Task: estimate the DFT-r2SCAN result for N12 Sr3 W5 (No. 230).
Answer: volume per atom 13.9 A^3/atom

Q: What does DFT-r2SCAN give for Ba2Ca(BO3)2 (C2/m)?
A: The volume per atom is 13.8 A^3/atom.
In the lab, it shows a volume of 13.76 Å³/atom (diffraction).